Simulation summary

crystal & symmetry & case & experiment & method & result \\
\hline
BiTe$_{2}$O$_{5}$Cl & P4/mmm & - & - & r²SCAN+rVV10 & volumetric mass density 7.40 g/cm3; energy above the convex hull of competing phases 145 meV atom⁻¹; cohesive energy (E$_{coh}$) 3.67 eV per atom \\
hexagonal indium(III) nitride & - & biaxially strained by +2.4% in the (0001) plane & - & GFN1-xTB (tight binding) & strain-induced change in total energy 8.057 meV atom⁻¹; mean in-plane stress σ$_{∥}$ (positive = tensile) 3.012 GPa \\
potassium uranate & I4/mmm & element: O & - & r²SCAN, with a core hole & mean O 1s BE (with core hole) 528.21 eV; site-to-site spread in O 1s binding energy (max − min) 0.23 eV \\
LaF3 & P63cm & - & - & at 0 K, r²SCAN & maximum clamped Pockels coefficient r^S 0.56 pm/V; maximum clamped electro-optic figure of merit n³r 2.6 pm/V; maximum clamped n³r/ε (ε along the applied field) 0.18 pm/V \\
fcc Ir & Fm-3m & at 5 GPa & Ir (Fm-3m) at ambient pressure: resistivity = 4.7 μΩ cm (polycrystal, 273 K, handbook value) & PBEsol & room-temperature resistivity 4 micro-ohm cm \\
GeSi3 & P3m1 & -3% biaxial strain in the (0001) plane & - & GFN1-xTB (tight binding) & strain-induced change in total energy 24.11 meV atom⁻¹; mean in-plane stress σ$_{∥}$ (positive = tensile) -5.927 GPa \\
K$_{2}$Li(BF$_{4}$)$_{3}$ & P-3c1 & - & - & r²SCAN+rVV10 & calculated direct band gap 8.69 eV \\
VW$_{3}$S$_{6}$Cl$_{2}$ & P3m1 & - & - & r²SCAN+rVV10 & V/N 19 Å^3/atom \\
LaLuMn$_{2}$O$_{6}$ & R3 & - & - & r2SCAN & ΔE$_{f}$ -3.0 eV per atom \\
ThMn$_{2}$GeC & Cmcm & double counting: fixed, kelvin: 600 & - & PBEsol+DMFT at 600 K with a fixed double counting & relative DMFT spectral weight of the magnetic ions at the poorer gap edge (taken as 0 for no gap or a gap set by a wide band) 0.0 % \\
Rb3W & Fm-3m & - & - & PBEsol & Voigt–Reuss–Hill shear modulus 3.69 GPa; Young's modulus (Voigt–Reuss–Hill average) 9.80 GPa; highest phonon frequency at q = 0 for the cell used in the calculation 75.99 cm⁻¹; ν$_{H}$ 0.327 \\
PdIn$_{2}$ & Fm-3m & - & - & r2SCAN & volumetric mass density 8.54 g/cm3; energy above the convex hull of competing phases 9 meV atom⁻¹; cohesive energy (E$_{coh}$) 3.45 eV per atom; DOS at the Fermi level 0.37 per eV per atom \\
rutile stannic oxide & - & neutral Li interstitial (Li$_{i}$), 24-atom simulation cell, Sn-rich chemical potentials & - & PBEsol & energy of formation -0.9 eV \\
Sn3Si5 & P-43m & - & - & PBE & hardness (Vickers, empirical estimate) 6.265 GPa; longitudinal acoustic velocity (polycrystalline average) 5.435 km s⁻¹; transverse elastic wave velocity in the polycrystal 3.223 km s⁻¹; elastic Debye temperature θ$_{D}$ 359.6 K \\
Er2Co3Al9 & Cmcm & - & - & r2SCAN & volumetric mass density 5.85 g/cm3; energy above the convex hull of competing phases -28 meV atom⁻¹; DOS at the Fermi level 0.40 per eV per atom \\
Zr$_{3}$Nb$_{2}$Si$_{5}$ & Cmcm & - & - & r2SCAN & ΔE$_{f}$ -0.8 eV per atom \\
ThZnPN & R-3m & - & - & r²SCAN+rVV10 & volumetric mass density 7.88 g/cm3; energy above the convex hull of competing phases -125 meV atom⁻¹; cohesive energy (E$_{coh}$) 5.47 eV per atom \\
barium hexafluoroplumbate & R-3m & - & - & PBE0 & calculated direct band gap 6.30 eV; volumetric mass density 5.89 g/cm3; energy above the convex hull of competing phases -37 meV atom⁻¹ \\
Hf$_{2}$BeSiTe & P-6m2 & - & - & r2SCAN & ΔE$_{f}$ -0.8 eV per atom \\
Ti$_{3}$HfCN$_{3}$ & P4mm & - & - & PBEsol & lowest optical phonon frequency at Γ (imaginary shown as negative) 137.3 cm⁻¹ \\
BaAg$_{2}$Se$_{2}$ & P6$_{3}$/mmc & - & - & r²SCAN+rVV10 & m$_{e}$* 0.17 mₑ \\
Tl2PbGeI6 & R3 & - & - & HSE06 with spin-orbit coupling & conduction-band-edge spin splitting calculated with HSE06 38 meV; CBM Rashba splitting coefficient calculated with HSE06 0.86 eV Å; uniaxial spin fraction at the CB edge (HSE06) 48 %; HSE06 overall share of conduction-band-edge spins along a single axis 48 %; HSE06 VBM valley splitting 0.000 meV; difference between the minimum direct gap and the fundamental gap (HSE06+SOC) 0.00 eV \\
La$_{3}$Mg$_{2}$Sb$_{3}$O$_{14}$ & Cm & - & - & r2SCAN & calculated energy band gap 3.5 eV \\
Ti$_{5}$SiN$_{8}$ & I-4 & - & - & HSE06 & calculated width of the largest electronic gap close to E$_{F}$ 2.143 eV; calculated HOMO-LUMO energy gap ΔE$_{HL}$ 2.143 eV \\